Compound & Space group & System & Functional & Remark & Result & measured \\
\hline
Pb$_4$Zr$_3$TiO$_{12}$ & No. 8 & - & GW (G₀W₀@r2SCAN) & - & quasiparticle weight at the valence band maximum 0.77; QP weight at the CBM 0.81; calculated SOC-corrected band gap 4.13 eV & - \\
CaSiO$_3$ & No. 74 & - & r2SCAN meta-GGA & - & valence-band separation E$_{v1}$ − E$_{v2}$ 0.01 eV & - \\
Mo$_3$Co$_4$Sn$_2$ & No. 164 & - & HISS & - & calculated E$_g$ 0.00 eV & - \\
non-crystalline GeO$_2$ & - & cobalt substitutional on germanium & HSE06 hybrid DFT & this method missed its lab check; a learned potential made the glass; often inside a band & 1σ site-to-site variation in the vertical trap level above E$_V$, charge state change 0 to +1 0.06 eV; 1σ site-to-site variation in the vertical trap level above E$_V$, charge state change -1 to -2 0.19 eV & - \\
Fe$_7$Al$_2$ & No. 164 & - & CHGNet 0.3.0 (machine-learned potential) & - & volume 11.7 Å3/atom & - \\
NiSi64 & P-43m & (110) surface, ending in NiSi16 over 16 Si, from the bulk band edges & r2SCAN meta-GGA & - & surface electron affinity χ 4.46 eV & - \\
TaNbWMo & No. 216 & - & DFT-LDA & - & average DOS within approximately ±0.4 eV of the Fermi level 0.724 states/eV per atom & - \\
EuI$_4$Yb & P2/m, No. 10 & - & r2SCAN+rVV10 & - & NN Yb–I separation 3.12 Å; NN Eu–I separation 3.22 Å & - \\
orthorhombic perovskite LaGaO$_3$ & - & - & B3LYP & - & volume 12.2 Å3/atom & volume 11.74 Å³/atom (diffraction) \\
ordered Hf$_{0.5}$Zr$_{0.5}$In & No. 123 & - & r2SCAN meta-GGA & - & ratio of absorption cross-section to particle volume for a small sphere suspended in water at wavelengths of 400 to 700 nm 14 μm²/μm³; ratio of absorption cross-section to particle volume for a small sphere suspended in water at wavelengths of 700 to 1350 nm 6.8 μm²/μm³ & - \\
Sr$_3$ZrV$_2$O$_9$ & No. 5 & - & r2SCAN+U shifted to the HSE06 gap & - & calculated absorption onset relative to the band gap 0.74 eV; photon energy hν at the 10 per micron onset of direct absorption 2.99 eV; linear absorption coefficient (direct transitions, 589 nm) 0.00 per μm; maximum theoretical PV efficiency for a 0.5-micrometer-thick absorber (direct absorption only) 3.9 % & - \\
TiNb$_2$V & No. 123 & - & r2SCAN meta-GGA & - & ρ × λ (worst axis) 7.34 ×10⁻¹⁶ Ω m² & - \\
ordered Zn$_{0.25}$Hg$_{0.75}$Te & No. 160 & - & r2SCAN meta-GGA & without LO-TO splitting & highest-frequency Γ mode without LO–TO splitting 176 1/cm & - \\
BaBr$_3$ & No. 11 & - & r2SCAN+rVV10 & - & solar absorptance of an opaque sample 63 %; width of the photon-energy range with hyperbolic dispersion 3.07 eV; average interband contribution to Im(ε) in the 800–2500 nm range 0.00 & - \\
TiGeO$_4$ & No. 14 & - & r2SCAN shifted to the HSE06 gap & - & zero-frequency electronic refractive index 2.21; electronic part of the relative permittivity (ε$_{el}$) 4.90; refractive index at 589 nm 2.29; birefringence in the long-wavelength limit 0.164; Δn at 589 nm 0.174; Abbe number (ν$_d$) 22 & - \\
Na$_3$LiPa$_2$Te$_6$ & No. 12 & - & r2SCAN+rVV10 & - & formation energy -1.15 eV atom⁻¹ & - \\
Mg$_2$In$_3$GaO$_8$ & No. 166 & (11$\bar{2}$0) in-plane biaxial strain of -3.6%, no out-of-plane cell relaxation & r2SCAN meta-GGA & - & min. optical phonon freq. at Γ (imag. as negative) 82.10 1/cm; average high-frequency dielectric constant 3.557; isotropically averaged refractive index n(λ → ∞) 1.886 & - \\
BaAl$_4$O$_7$ & No. 62 & silicon substitutional on aluminum, 8d site (0.09, 0.63, 0.29) & r2SCAN with HSE06 band edges & further charges may be stable & (-/+) CTL above the VBM 5.94 eV; (-/+) CTL below the CBM 0.09 eV & - \\
BaMg4Ga2Si & P4/mmm & - & HSE06 hybrid DFT & - & c$_{33}$ 90.32 GPa; c$_{44}$ 40.13 GPa; Voigt-Reuss-Hill Poisson ratio ν$_{VRH}$ 0.190; v$_L$ (polycrystal) 5.168 km/s; shear sound speed (polycrystalline) 3.196 km/s; Debye temperature (elastic) 363.4 K & - \\
La4As2O4S5 & P1 & electrons & HSE06+SOC & - & max. power factor/τ (T = 300 K) 12 ×10¹⁰ W/(m K² s); max. power factor/τ (T = 600 K) 19 ×10¹⁰ W/(m K² s); max. power factor/τ (T = 900 K) 20 ×10¹⁰ W/(m K² s) & - \\
wurtzite MgSe & - & selenium self-interstitial & r2SCAN+rVV10 with HSE06 band edges & - & unpaired-electron count n$_{unp}$ at a net charge of +2 0.00; unpaired-electron count n$_{unp}$ at a net charge of +1 1; unpaired-electron count n$_{unp}$ at a net charge of 0 0.00; unpaired-electron count n$_{unp}$ at a net charge of -2 0.00 & - \\
NaLaP$_2$O$_7$ & No. 62 & - & r2SCAN meta-GGA & - & m$_e$* along a 11 m0 & - \\
rutile TiO2 & P42/mnm & - & revTPSS & - & c$_{33}$ 485 GPa; c$_{44}$ 119 GPa; c$_{66}$ 225 GPa & C33 480 GPa (rutile, 298 K), C44 123.9 GPa (rutile, single crystal), C66 194 GPa (rutile, single crystal, 293 K) \\
CaMnGe$_2$O$_6$ & No. 15 & at a temperature of 600 K & r2SCAN+U & - & intragranular κ$_{lat}$ along the a axis (grain size 100 nm) 2.1 W/m-K; single-grain lattice thermal conductivity κ$_l$ (b axis, 100 nm grain) 1.7 W/m-K; grain-interior phonon thermal conductivity parallel to c at 100 nm grain size 3.0 W/m-K & - \\